Computed values

| formula | space group | case | method | remark | result | experiment |
|---|---|---|---|---|---|---|
| monoclinic RbNa$_{2}$ScF$_{6}$ | P2$_{1}$, no. 4 | - | r2SCAN meta-GGA | - | calculated density 3.30 g/cm^3; energy relative to the most stable decomposition products 34 meV atom⁻¹; atomization energy per atom 4.74 eV/atom | - |
| tetragonal TiNbCN | I4$_{1}$md, no. 109 | - | GGA-PBEsol | - | lowest optical-branch frequency at the BZ center (negative for an imaginary mode) 207.6 1/cm; phonon-limited basal-plane resistivity at 300 K 15.64 μΩ-cm; ρ$_{ph}$(300 K) along c 38.97 μΩ-cm; electron-phonon interaction constant lambda 0.637; electron mean free path λ (300 K) 4.515 nm | - |
| rhombohedral CaPdCl$_{6}$ | R3, no. 146 | - | r2SCAN+rVV10 | - | average volume per atom 25.2 A^3/atom | - |
| triclinic OsRhSb$_{5}$Se | P1, no. 1 | - | r2SCAN+rVV10 | - | average volume per atom 24.3 A^3/atom | - |
| tetragonal ThCu$_{2}$Si$_{2}$ | I4/mmm, no. 139 | - | r2SCAN meta-GGA | - | flat-surface solar absorptance 46 %; negative of the ratio of the real to the imaginary part of the permittivity at 633 nm 0.00; reflectivity at 633 nm 49 %; difference in %R between polarizations (λ = 633 nm) 13 points; E$_{p}$,mid/E$_{p}$,max of the three principal plasma energies 1 | - |
| BiSbSTe2 | R3m | sheet, 3 layers | PBE+D3(BJ) | - | cleavage energy E$_{cl}$ 0.57 J m-2 | - |
| orthorhombic Na$_{2}$AgSb | Cmcm, no. 63 | - | r2SCAN+rVV10 with independent particles and r2SCAN+rVV10's gap, where absorption reaches 1 per μm | by direct transitions alone, 0.43 eV above the indirect gap | optical absorption edge taken at α = 1 μm⁻¹ 1.26 eV | - |
| Bi$_{3}$SbSe$_{6}$ | - | two-dimensional structure | PBE+D3(BJ) | doubtful | valence band maximum below the vacuum level 5.68 eV | - |
| rhombohedral NaInSe$_{2}$ | R$\bar{3}$m, no. 166 | - | HSE06 hybrid DFT | - | computed energy gap 1.90 eV | - |
| ScHO2 | Cmc21 | sheet, 3 layers | PET-MAD-S 1.6+D3(BJ) (machine-learned potential) | - | cleavage energy E$_{cl}$ 0.94 J m-2 | - |
| tetragonal Fe$_{3}$O$_{4}$ (triiron tetraoxide) | P4$_{1}$, no. 76 | - | r2SCAN+U | - | average volume per atom 10.7 A^3/atom | Fe3O4 (Fd-3m): volume = 10.56 Å³/atom (diffraction) |
| tetragonal MgZn$_{3}$Se$_{4}$ | P$\bar{4}$m2, no. 115 | - | r2SCAN meta-GGA | - | calculated density 4.72 g/cm^3; energy relative to the most stable decomposition products 11 meV atom⁻¹; atomization energy per atom 3.03 eV/atom | - |
| Sr11Te9Cl4 | R-3m | - | r2SCAN+rVV10 | - | calculated density 4.47 g/cm^3; energy relative to the most stable decomposition products 6 meV atom⁻¹; atomization energy per atom 4.29 eV/atom | - |
| trigonal GaBNP | P3m1, no. 156 | ε$_{biax}$ = +2.4% in the (0001) plane | GGA-PBEsol | - | average volume per atom 12.2 A^3/atom | - |
| tetragonal MoH$_{2}$ (molybdenum dihydride) | I4/mmm, no. 139 | lattice parameters set to TiH$_{2}$ values | r2SCAN meta-GGA | - | stiffness matrix element C13 156.6 GPa; stiffness matrix element C33 348.7 GPa; stiffness matrix element C44 92.89 GPa; Drude ħω_p (rms average over x, y and z) 7.198 eV; intraband plasma energy for polarisation parallel to the basal plane 7.380 eV; intraband plasma energy for polarisation parallel to the c axis 6.820 eV | - |
| cubic Ba$_{2}$LaBiO$_{6}$ | Fm$\bar{3}$m, no. 225 | - | r2SCAN meta-GGA | - | average volume per atom 17.3 A^3/atom | - |
| tetragonal SrOsSi$_{3}$ | I4mm, no. 107 | - | r2SCAN meta-GGA | - | calculated density 6.54 g/cm^3; atomization energy per atom 5.15 eV/atom; total DOS at the Fermi energy 0.369 per eV per atom | - |
| orthorhombic TiBi$_{2}$ | Fddd, no. 70 | - | r2SCAN meta-GGA | - | shear elastic modulus 39 GPa; modulus of elasticity in tension 100 GPa | - |
| tetragonal TiHg | P4/mmm, no. 123 | - | r2SCAN meta-GGA | - | highest magnetic moment on any atom 0.95 Bohr magnetons; saturation magnetisation μ_0M_s 0.00 T; unsigned degree of spin polarisation at E$_{F}$ 0.0 %; energy advantage of parallel spin alignment over the best alternative arrangement -5 meV per magnetic atom | - |
| cubic CuAg$_{3}$Cl$_{4}$ | P$\bar{4}$3m, no. 215 | - | PET-OMAD-S (machine-learned potential) | - | average volume per atom 23.5 A^3/atom | - |
| rhombohedral perovskite potassium metaniobate | - | at a pressure of 2 GPa | r2SCAN+rVV10 | - | electron band mass 0.65 m0 | - |
| tetragonal Na$_{12}$O$_{5}$Cl$_{2}$ | I4/mmm, no. 139 | - | r2SCAN+rVV10 | - | calculated density 2.32 g/cm^3; energy relative to the most stable decomposition products 111 meV atom⁻¹; atomization energy per atom 3.04 eV/atom | - |
| tetragonal PbLa$_{2}$Se$_{4}$ | I$\bar{4}$2d, no. 122 | - | HSE06+D3 | - | computed energy gap 2.44 eV | PbLa2Se4 (I-43d): band gap = 1.26 eV (p-type) |
| half-Heusler titanium cobalt antimonide | - | ε$_{biax}$ = -2.4% in the (111) plane | GGA-PBE | - | static dielectric constant κ 30.5 | - |